Computed values

Calculations on Mg2Zr3NiIr2Al [Amm2, #38] with r²SCAN yield an EFG V_zz (Mg) of 0.64 ×10²¹ V/m², an EFG asymmetry parameter η at the Mg site of 0.77, a modulus of the magnesium nuclear quadrupole coupling e²Qq/h of 3.06 MHz, a highest Mg NQR frequency of 0.841 MHz, an EFG V_zz (Ni) of 2.10 ×10²¹ V/m² and an EFG asymmetry parameter η at the Ni site of 0.69.

With r2SCAN+rVV10, we obtain for Pd2S [P21212, #18] a volumetric mass density of 8.15 g cm⁻³, an energy relative to competing phases of 45 meV/atom, an atomization energy per atom of 4.29 eV atom⁻¹ and a density of states at the Fermi level of 0.30 per eV per atom.

Calculations on SrCm2O4 [Cmcm, #63] with r²SCAN yield an energy above the convex hull of 41 meV/atom, an atomization energy per atom of 6.27 eV atom⁻¹, a volumetric mass density of 9.48 g cm⁻³, a total moment μ_tot of 0.00 μB per formula unit and a ΔE_f with SOC of -3.295 eV atom⁻¹.

With r2SCAN+U, we obtain for TlCaCrF6 [Imma, #74] an electron occupation of the 6s subshell per thallium atom of 1.9, an occupied Tl 6s band center relative to the valence band maximum of -2.45 eV, an electron occupation of the 6p subshell per thallium atom of 0.4, an occupied Tl 6p band center relative to the valence band maximum of -3.59 eV, an electron occupation of the 3d subshell per chromium atom of 3.9 and an occupied Cr 3d band center relative to the valence band maximum of -2.36 eV.

In the lab, ThSi2 (P6/mmm) shows a volume of 20.38 Å³/atom (diffraction). With r²SCAN, we obtain for thorium disilicide [P6/mmm, #191] an average volume per atom of 20 Å³ per atom.

Calculations on NiAuTe [C2/m] (no spin) with r2SCAN+rVV10 yield an E_f of -0.1 eV atom⁻¹.

Experiment gives MgSe (F-43m) a band gap of 4.05 eV (zinc blende, 300 K). Calculations on zinc-blende MgSe [F-43m] with HSE yield a calculated VBM–CBM gap of 3.7 eV.

With r2SCAN+rVV10 shifted to the HSE06 gap, we obtain for Ba3VS5 [Pnma, #62] an a-axis refractive index at 589 nm of 2.49, a refractive index at 589 nm for light polarized along b of 2.48 and a refractive index at 589 nm for light polarized along c of 2.42.

With r²SCAN, we obtain for a substitutional sulfur atom next to a lattice vacancy in carbon [Fd-3m, #227] a (0/1-) acceptor level above the valence band of 3.02 eV and a (1-/2-) double acceptor level above the valence band of 4.00 eV.

Calculations on VIrSn [F-43m] with r²SCAN yield a ratio of bulk to shear moduli (K/G) of 3.15, a v_l of 4.86 km/s, a transverse sound velocity of 2.30 km/s, an average acoustic velocity of 2.58 km/s, a characteristic Debye temperature Θ of 291 K and a κ_ph,min of 0.75 W/(m·K).

Calculations on TaNbAu2 [Cmm2, #35] with r²SCAN yield a width of the photon-energy range with hyperbolic dispersion of 0.00 eV and an interband ε_2 averaged over 800–2500 nm of 31.

With HSE, we obtain for a phosphorus vacancy in BeSiP2 [I-42d, #122] a (1+/0) donor level above the valence band of 1.10 eV, a (1+/0) donor level below the conduction band of 0.77 eV, a (0/1-) acceptor level above the valence band of 1.74 eV and a (0/1-) acceptor level below the conduction band of 0.13 eV.

Calculations on a ruthenium atom occupying a gallium lattice site in gallium monoarsenide (on 1 of 16 sublattice sites) with r²SCAN yield a unit cell dimension a of 5.662 Å, a ⟨d⟩ from the doped site to its 4 NNs of 2.379 Å and a relative change in volume per atom of -0.318 %.

With r2SCAN+rVV10, we obtain for LiTl2AcCl6 [P21/c, #14] a closest Li–Cl contact distance of 2.55 Å, a closest Ac–Cl contact distance of 2.86 Å and a closest Tl–Cl contact distance of 3.15 Å.

With r2SCAN+rVV10, we obtain for magnesium thioindate [I-42m, #121] an E_f of -1.0 eV atom⁻¹.

With r²SCAN, we obtain for HfNb2Au [P4mm, #99] a hafnium 5d density of states at the Fermi energy per eV per hafnium atom of 0.78, a niobium 4d density of states at the Fermi energy per eV per niobium atom of 0.92 and a gold 5d density of states at the Fermi energy per eV per gold atom of 0.16.

With r2SCAN+rVV10 with HSE06 band edges, we obtain for Th on K's site in K2ThSeS2 [C2/m] (site 2d at 0 0.5 0.5, in the growth that favours it most) a formation energy at the VBM for charge state -3 of 12.82 eV.

Calculations on Mg3In2Bi [P4/mmm, #123] with r²SCAN yield a modulus of the bismuth nuclear quadrupole coupling e²Qq/h of 330 MHz and a highest Bi NQR frequency of 55.0 MHz.

Calculations on hole carriers in AgCuGa2Te2Se2 [C2, #5] with r2SCAN with spin–orbit coupling (remark: The undoped crystal's own electrons and holes change the coefficient by 10 μV/K or more up to 10¹⁸ per cm³ at 600 K and up to 10¹⁹ at 900 K, and the second set's often at heavier doping and lower temperature too. Those values, of which some even have their sign reversed, hang on the gap, and on giving electrons and holes the same relaxation time. r2SCAN usually makes a gap too narrow. HSE06 gives these bands a gap of 1.07 eV) yield a S (300 K, doping 1e+18 cm⁻³) of 440 μV K⁻¹, a S (300 K, doping 1e+19 cm⁻³) of 258 μV K⁻¹, a S (300 K, doping 1e+20 cm⁻³) of 122 μV K⁻¹ and a S (300 K, doping 1e+21 cm⁻³) of 50 μV K⁻¹.

Calculations on ScPtAu2 [I4/mmm, #139] with r²SCAN yield a reflectance trough wavelength of 460 nm and a R_min at the reflectivity dip of 49 %.

Calculations on Hf2TiNi4Ge4 [Immm] with r²SCAN yield a real part of the relative permittivity at 633 nm of 4.8 and an ε_2 at 633 nm of 22.

With GGA-PBEsol, we obtain for Mg4RhPd2Au [R-3m, #166] (uniaxial strain ∥ [0001]: -2%) a density of states N(E) averaged over approximately E_F ± 0.2 eV of 0.421 states/eV per atom, an E(ε) − E(0) of 3.558 meV/atom and a uniaxial stress σ (positive in tension) of -3.752 GPa.

With r²SCAN, we obtain for K2PuHfS4 [P2/m, #10] a magnetization M of 0.0 μB/atom.

With r²SCAN, we obtain for MnGaB [Cmmm, #65] a pressure coefficient of the highest-frequency mode of 2.9 cm-1/GPa, a −∂ln ν/∂ln V for the topmost phonon mode of 0.38 and a bulk modulus B of 120 GPa.

Calculations on ScGaI [P-3m1] with r2SCAN+rVV10 yield an average volume per atom of 26 Å³ per atom.

With r²SCAN, we obtain for dietzeite (Ca2CrO4(IO3)2·H2O) a mean Bader effective charge Q_B of Ca of 1.68 e, a mean Bader effective charge Q_B of Cr of 2.18 e, a mean Bader effective charge Q_B of H of 0.63 e, a mean Bader effective charge Q_B of I of 2.70 e and a mean Bader effective charge Q_B of O of -1.11 e.

Calculations on CoTi3Se6 [R-3, #148] with r²SCAN yield a Drude plasma frequency of 1.75 eV, a root mean square (RMS) electron velocity on the Fermi surface of 2.30 ×10⁵ m/s, an electrical resistivity times electron MFP of 39.8 ×10⁻¹⁶ Ω m², a minimum plasma frequency of 0.95 eV, a maximum plasma frequency of 2.03 eV and a ρλ product along the best axis of 30.1 ×10⁻¹⁶ Ω m².

With r²SCAN, we obtain for MgNi4Al3 [P4/mmm, #123] an ε_2 at 3 eV excluding the intraband (Drude) term of 9.8 and an ε_2 at 5 eV excluding the intraband (Drude) term of 8.0.

Calculations on arsenic anhydride [P212121, #19] with HSE yield a calculated minimum vertical gap between the valence and conduction bands of 3.77 eV and a calculated electronic band gap E_g with SOC included of 3.77 eV.

With r²SCAN, we obtain for SrPdIn2(001) surface [Cmcm, #63] (outermost layer half a plane of In, subsurface In and, on the other side, outermost layer half a plane of In, subsurface SrPd) a mean surface excess energy per unit area of 0.98 J/m² and a half the trace of the mean surface stress tensor (tensile positive) of 0.6 N/m.

With GGA-PBEsol, we obtain for Fe2GaC [P-6m2, #187] a unit cell dimension a of 2.841 Å, a unit-cell edge length c of 11.79 Å, a volumetric mass density of 7.794 g cm⁻³, an average nearest-neighbor distance of 2.067 Å, a shortest Ga nearest-neighbour distance of 2.566 Å and a longest Ga bond length in the first coordination shell of 2.841 Å.

Calculations on the interface between a-Al0.5P0.5O1.71N0.19 and GaN with r2SCAN with hybrid band edges (remark: a learned potential made the glass) yield a valence band lineup (GaN measured from Al0.5P0.5O1.71N0.19) of 1.48 eV.